{"compound": "C12H11ClO", "space_group": "Cc", "method": "r²SCAN+rVV10", "hole mass 2° off the c-axis [m0]": 1.5, "hole mass along the b-axis [m0]": 7.7, "hole effective mass at 2° from the a* axis [m0]": 25}
{"compound": "K2Li12Te7", "space_group": "P-3", "method": "r2SCAN meta-GGA", "mean atomic volume [Å3/atom]": 24.0}
{"compound": "Zr2V2C3", "space_group": "C2/m", "method": "r2SCAN meta-GGA", "single-crystal elastic constant C44 [GPa]": 145, "single-crystal elastic constant C55 [GPa]": 123, "single-crystal elastic constant C66 [GPa]": 175, "single-crystal elastic constant C15 [GPa]": 45.4, "single-crystal elastic constant C25 [GPa]": -25.1, "single-crystal elastic constant C35 [GPa]": 16.1}
{"compound": "Sr4YSe5", "space_group": "I4/m", "system": "neutral missing selenium atom (next to 4 Sr and 2 Y), relative to the pure elements, supercell of 30 atoms", "method": "r2SCAN meta-GGA", "ΔE_f [eV]": 5.04}
{"compound": "K2MgWO2(PO4)2", "space_group": "P4_12_12", "method": "r2SCAN meta-GGA", "minimum P–O interatomic distance [Å]": 1.51, "minimum W–O interatomic distance [Å]": 1.76, "minimum Mg–O interatomic distance [Å]": 2.04, "minimum K–O interatomic distance [Å]": 2.67}
{"compound": "CaGa2S2Se2", "space_group": "Cccm", "method": "DFT (PBEsol)", "mean atomic volume [Å3/atom]": 22.9}
{"compound": "Cs2KNbBr6", "space_group": "C2/m", "method": "r²SCAN+rVV10 shifted to the HSE06 gap", "index of refraction at 6° to the a-axis for a wavelength of 589 nm": 1.69, "refractive index n_b at 589 nm": 1.72, "RI at 589 nm (close to the ab-plane normal)": 1.76}
{"compound": "YMgZnGa", "space_group": "F-43m", "method": "r2SCAN meta-GGA", "single-crystal elastic constant C11 [GPa]": 107, "single-crystal elastic constant C12 [GPa]": 43.5, "single-crystal elastic constant C44 [GPa]": 42.0}
{"compound": "BiTeO4", "space_group": "C2", "system": "electrons", "method": "HSE06 with spin–orbit coupling", "max. power factor/τ (Seebeck magnitude ≥ 100 μV/K, T = 300 K) [×10¹⁰ W/(m K² s)]": 6.5}
{"compound": "TaVB", "space_group": "Pnma", "method": "r2SCAN meta-GGA", "single-crystal elastic constant C11 [GPa]": 477, "single-crystal elastic constant C12 [GPa]": 179, "single-crystal elastic constant C13 [GPa]": 122, "single-crystal elastic constant C22 [GPa]": 467, "single-crystal elastic constant C23 [GPa]": 151, "single-crystal elastic constant C33 [GPa]": 506}
{"compound": "FrMn4O8", "space_group": "C2/m", "method": "r²SCAN+U", "average electron effective mass [m0]": 2.80}
{"compound": "Zr3SnO4F6", "space_group": "Fm-3m", "method": "r2SCAN meta-GGA", "average high-frequency dielectric constant ε_∞": 4.22}
{"compound": "Hf3PtSe6Te2", "space_group": "P2/m", "method": "r²SCAN+D3(BJ)", "mean distance d_avg of the 6 nearest atoms from the Pt site [Å]": 2.656}
{"compound": "EuBi2O6", "space_group": "P-31m", "method": "r2SCAN meta-GGA", "minimum Bi–O interatomic distance [Å]": 2.15, "minimum Eu–O interatomic distance [Å]": 2.44}
{"compound": "ScHfSn", "space_group": "P4/nmm", "system": "gap: HSE06, wavelength: 248, period: 100, width: 30, height: 150", "method": "Meep, on PBEsol", "ER of the wire-grid polarizer (WGP) at 248 nm [dB]": 33.5, "248 nm transmittance as a wire-grid polarizer [%]": 44}
{"compound": "VFe2Ni5", "space_group": "Fmm2", "method": "r²SCAN with spin–orbit coupling", "V orbital moment for magnetization along the a axis [μB]": -0.018, "V orbital moment for magnetization along the b axis [μB]": -0.016}
{"compound": "barium monoferrite (BaFe2S4)", "method": "HSE06 hybrid DFT", "lowest Γ-point phonon frequency excluding acoustic modes (imaginary reported as negative) [cm⁻¹]": -47.01}
{"compound": "chalcopyrite zinc silicon nitride", "system": "temperature: 300", "method": "Boltzmann equation in r²SCAN", "lattice thermal conductivity (κ_xx + κ_yy + κ_zz)/3 at 300 K in r2SCAN [W m-1 K-1]": 54.2, "smallest eigenvalue of the κ_L tensor at 300 K (r2SCAN-BTE) [W m-1 K-1]": 52.30, "κ_L,max/κ_L,min at 300 K (r2SCAN, BTE)": 1.11, "average phonon linewidth-to-frequency ratio at 300 K from the Boltzmann transport equation with r2SCAN [%]": 0.70, "proportion of κ_L due to wave-like phonon tunnelling at 300 K (Boltzmann equation, r2SCAN) [%]": 0.34}
{"compound": "HgZnS (56.25% Hg)/CdMgS (25% Cd) heterostructure, coherently strained to (001)-oriented GaAs", "method": "HSE06 with spin–orbit coupling", "conduction band lineup (second layer measured from the first layer) [eV]": 1.31, "valence band lineup (first layer measured from the second layer) [eV]": 0.995, "theoretical energy gap of the first layer [eV]": 1.40, "theoretical energy gap of the second layer [eV]": 3.71}
{"compound": "Li2MgBr4", "space_group": "Cmmm", "system": "lithium-on-magnesium antisite", "method": "r²SCAN with HSE06 band edges", "remark": "further charges may be stable", "zero-phonon energy for electron capture at a centre of charge 0 [eV]": 4.31, "Franck–Condon shift for electron capture at charge 0 [eV]": 1.43, "average phonon energy for electron capture in charge state 0 [meV]": 26, "lower-bound estimate of the Huang–Rhys parameter S for electron trapping in charge state 0": 55.4, "classical electron capture barrier ΔE_b (initial charge 0) [eV]": 1.44, "emission peak energy for radiative electron capture in charge state 0 [eV]": 2.88}
{"compound": "Cs3SmSb2O6", "space_group": "P-3m1", "method": "r2SCAN meta-GGA", "remark": "4f levels left out", "energy above the convex hull [meV per atom]": 0.0, "D_calc [g/cm3]": 5.39, "ΔH_f (incl. SOC) [eV/atom]": -2.112}
{"compound": "HoAuSn", "space_group": "F-43m", "method": "r2SCAN meta-GGA", "minimum Au–Sn interatomic distance [Å]": 2.88, "minimum Ho–Au interatomic distance [Å]": 2.88}
{"compound": "Ag (001)/TiO2-terminated SrTiO3 (001) (cubic perovskite type)", "method": "r²SCAN+rVV10", "remark": "this method failed a lab check: a work of adhesion's change between two substrates", "reversible work per unit area to separate the interface into two free surfaces [J m-2]": 0.910, "adhesion energy W_ad (capped at twice the metal's surface energy) [J m-2]": 0.905, "contact angle θ [degrees]": 108}
{"compound": "MnInCrS4", "space_group": "Imma", "method": "r2SCAN meta-GGA", "electron effective mass along [100] [m0]": 0.84, "electron effective mass m_e* along the b direction [m0]": 1.0, "electron m* (∥ c) [m0]": 1.4}
{"compound": "Mg3ZnO4(211) surface", "space_group": "P-43m", "system": "half a plane of Mg2O2 termination above MgZnO2, from the bulk band edges", "method": "r2SCAN meta-GGA", "surface IP [eV]": 6.16}
{"compound": "M-YTaO4", "space_group": "C2/c", "method": "r2SCAN meta-GGA", "a-axis CTE at 300 K [10⁻⁶/K]": 17.2, "b-axis CTE at 300 K [10⁻⁶/K]": 9.6, "α_c(300 K) [10⁻⁶/K]": 8.3, "expt.": "linear thermal expansion coefficient = 10 10⁻⁶/K (polycrystal, 298 to 1673 K, push-rod dilatometry)"}
{"compound": "Ba2CoF6", "space_group": "I4/mmm", "method": "r²SCAN+U", "spacing between the uppermost valence band and the next one of like spin [eV]": 0.08}
{"compound": "Zr6RhPd", "space_group": "R-3", "method": "r2SCAN meta-GGA", "ΔH_f [eV/atom]": -0.31}
{"compound": "KUTaS6", "space_group": "P312", "method": "r²SCAN+rVV10", "energy above the convex hull [meV per atom]": 92, "cohesive energy (E_coh) [eV/atom]": 5.01, "D_calc [g/cm3]": 4.40, "ΔH_f (incl. SOC) [eV/atom]": -1.280}
{"compound": "La8PdCu2", "space_group": "C2/m", "method": "r2SCAN meta-GGA", "unscreened Drude plasma energy [eV]": 2.45, "lowest bare plasma energy over all polarisations [eV]": 1.88, "ħω of the lowest plasmon [eV]": 10.67, "quasi-static Q_LSPR (−ε_1/ε_2) at 633 nm": 0.51, "solar absorptivity of the opaque material [%]": 34, "daylight transmission at 10 nm thickness [%]": 23}
{"compound": "Ba4Mg3H14", "space_group": "P-62m", "method": "r2SCAN meta-GGA", "electron density-of-states effective mass [m0]": 2.0, "effective density of states at the conduction band edge at 300 K [cm^-3]": 6.9e+19, "energy separation between the two lowest conduction bands [eV]": 0.31, "effective mass (holes) [m0]": 1.2, "effective hole mass for density of states calculations [m0]": 1.2, "valence band effective density of states N_v at 300 K [cm^-3]": 3.4e+19}
{"compound": "MnCrB2", "space_group": "P2/c", "system": "superlattice, 2/2 stacking", "method": "DFT (PBEsol)", "density of states within about 0.4 eV of the Fermi energy [states/eV per atom]": 0.862, "spin polarization around the Fermi energy [%]": 14.00, "largest single-site spin moment (m_max) [μB]": 0.725}